Calculated properties

I4/mcm CuAl2(110) on Fm-3m CaS(100) | r²SCAN+rVV10 | shortest distance across the interface 2.39 Å | potential step due to the interface dipole 1.63 eV
Ti2Fe2Ir2ZnAl (P-4m2) | DFT (r2SCAN) | resistivity–mean free path product along the worst axis 73.7 ×10⁻¹⁶ Ω m² | transport spin polarization 61 %
rhombohedral BiFeO3 (R3c) | r²SCAN+U | splitting between the top valence band and the next same-spin band 0.08 eV
elpasolite K2LiAlH6, biaxial ε_∥ = +1.6%, (001) plane | DFT-PBEsol | V/N 11.7 Å³ per atom
Cs2TiSe2S (P-1) | r²SCAN+rVV10 shifted to the HSE06 gap | theoretical onset energy in excess of the band gap E_g 0.10 eV | energy at which direct absorption first reaches 10 per micrometre 3.23 eV | direct-transition absorption coefficient α(589 nm) 0.00 per μm | ideal solar cell efficiency η (thickness L = 0.5 μm, direct absorption) 13.5 %
black phosphorus (P), -2.25% uniaxial deformation along [100], cell otherwise fixed | rVV10 | theoretical VBM–CBM gap 0.00 eV; vs measured: unstrained P (black phosphorus (orthorhombic), Cmce): band gap = 0.33 eV (4.4 K, scanning tunneling spectroscopy)
monoclinic Ag2TaPO6 (C2/m) | vdW-DF-cx | theoretical direct gap E_g,dir 2.345 eV
trigonal Ca2PoI2 (P-3m1) | r²SCAN+rVV10 shifted to the HSE06 gap | energy at which direct absorption first reaches 1 per micrometre 3.63 eV | theoretical onset energy in excess of the band gap E_g 0.60 eV | energy at which direct absorption first reaches 10 per micrometre 3.72 eV | direct-transition absorption coefficient α(589 nm) 0.00 per μm | ideal solar cell efficiency η (thickness L = 0.5 μm, direct absorption) 0.6 %
Tl3NdPm2Te6 (C2/m) | r²SCAN+rVV10 | d_NN(Pm–Te) 3.16 Å | d_NN(Nd–Te) 3.17 Å | d_NN(Tl–Te) 3.43 Å
trigonal HfZrBiSb (P-3m1), (11-20) facet, d_slab = 4.1 Å | HSE12s | density of states within about 0.2 eV of the Fermi energy 0.487 states/eV per atom
triclinic AsBr5Cl6 (P-1) | r²SCAN+rVV10 shifted to the HSE06 gap | long-wavelength refractive index 2.23 | clamped-ion dielectric permittivity ε(∞) 4.96 | RI at 589 nm 2.50 | long-wavelength Δn 0.801 | refractive-index anisotropy at 589 nm 1.062 | energy at which direct absorption first reaches 1 per micrometre 2.15 eV
tetragonal Rh3Ir (P4/mmm) | DFT (r2SCAN) | resistivity–mean free path product along the worst axis 4.23 ×10⁻¹⁶ Ω m²
MgTi2Pd3 (P4/mmm) | DFT (r2SCAN) | n(Ti 3d) per atom summed over filled states 2.8 | normalized first moment of the occupied Ti 3d projected density of states about E_F -1.84 eV | n(Pd 4d) per atom summed over filled states 9.3 | normalized first moment of the occupied Pd 4d projected density of states about E_F -3.70 eV
monoclinic Ba2SrC4N2 (P21/c), temperature: 900, bands: hse06, carriers: electrons, doping: 19 | perturbation theory (r²SCAN) | optical dielectric constant (AMSET input) 4.6
monoclinic AuRhCl4 (C2/c) | hybrid DFT (HSE06) | theoretical 1L band gap 3.33 eV
monoclinic Mg7Pd2Ga2 (C2/m), (010) facet | DFT (r2SCAN) | electron work function 3.37 eV
CsBaVF6 (Imma) | r²SCAN+U | convex hull distance ΔE_hull 22 meV atom⁻¹ | density 4.22 g cm⁻³
Pm-3m FeCo(110) on Im-3m W(110) | r²SCAN+rVV10 | ideal work of separation 5.43 J/m² | shortest distance across the interface 2.54 Å | V_CPD 0.18 eV
tetragonal MnPd5Ga (P4/mmm) | DFT (r2SCAN) | shear elastic modulus 46.0 GPa | Young's modulus E 125 GPa | Poisson's ratio ν 0.36 | density 10 g cm⁻³ | bulk modulus (K) 150 GPa | elastic anisotropy index Aᵁ 1.8
PdAg2 (Pnma), (001) surface, 13.6 Å film | DFT (r2SCAN) | theoretical VBM–CBM gap 0.00 eV
zinc-blende GeSi, B substitutional on Ge (B_Ge), under the most favorable growth conditions for the defect | r²SCAN with HSE06 band edges | formation energy in the 0 charge state with the Fermi level at the valence band maximum 1.11 eV | formation energy in the -1 charge state with the Fermi level at the valence band maximum 1.14 eV
BaSrPd2Ga2 (P-3m1) | hybrid DFT (HSE06) | density of states within about 0.4 eV of the Fermi energy 0.600 states/eV per atom
tetragonal Mg4Te3Se (P-4m2), (100) facet, Mg2Te2-terminated, with Mg2TeSe beneath, from the bulk band edges | hybrid DFT (HSE06) | surface IP 6.52 eV
rhombohedral InGa6P7 (R3m) | hybrid DFT (HSE06) | theoretical direct gap E_g,dir 2.026 eV
orthorhombic In2Bi (Immm) | r²SCAN+rVV10 | magnitude of the Bi quadrupole coupling constant 252 MHz | highest pure quadrupole resonance frequency of bismuth 39.0 MHz
monoclinic PdAsTe4 (P2/m) | r²SCAN+rVV10 | bare plasma frequency ω_pl 3.42 eV | rms electron group velocity at E_F 4.81 ×10⁵ m/s | product of resistivity and mean free path 21.6 ×10⁻¹⁶ Ω m² | smallest principal plasma frequency 3.18 eV | largest principal plasma frequency 3.80 eV | ρλ along the most favorable axis 18.1 ×10⁻¹⁶ Ω m²
hexagonal YMg15 (P-6m2) | DFT (r2SCAN) | bare plasma frequency ω_pl 4.25 eV | rms electron group velocity at E_F 6.09 ×10⁵ m/s | product of resistivity and mean free path 18.7 ×10⁻¹⁶ Ω m² | smallest principal plasma frequency 2.94 eV | largest principal plasma frequency 4.77 eV | ρλ along the most favorable axis 15.3 ×10⁻¹⁶ Ω m²
cubic DyRh3C (Pm-3m), electrons in the conduction band | hybrid DFT (HSE06) | maximum S²σ/τ at 300 K 0.76 ×10¹⁰ W/(m K² s) | maximum S²σ/τ at 600 K 2.9 ×10¹⁰ W/(m K² s) | maximum S²σ/τ at 900 K 5.5 ×10¹⁰ W/(m K² s)
rhombohedral Ta4S9 (R3m) | r²SCAN+rVV10 | density 5.71 g cm⁻³ | energy relative to competing phases 112 meV atom⁻¹ | cohesive energy 5.72 eV/atom | DOS at E_F 0.58 per eV per atom
BeTe(110) deposited on AlGaAs2(100) [zincblende (110)], coincidence cell 3 | r²SCAN+rVV10 (remark: this method missed its lab check) | VBO (BeTe relative to AlGaAs2) -0.02 eV | CBO (BeTe relative to AlGaAs2) 0.64 eV
rhombohedral Hf2NiAl3 (R-3m) | DFT (r2SCAN) | net magnetization 0.00 Bohr magnetons per atom
CeCdSn2 (P4/mmm) | DFT (r2SCAN) | optical absorption per unit volume of a small spherical particle in water between 400 and 700 nm 17 μm²/μm³ | optical absorption per unit volume of a small spherical particle in water between 700 and 1350 nm 4.3 μm²/μm³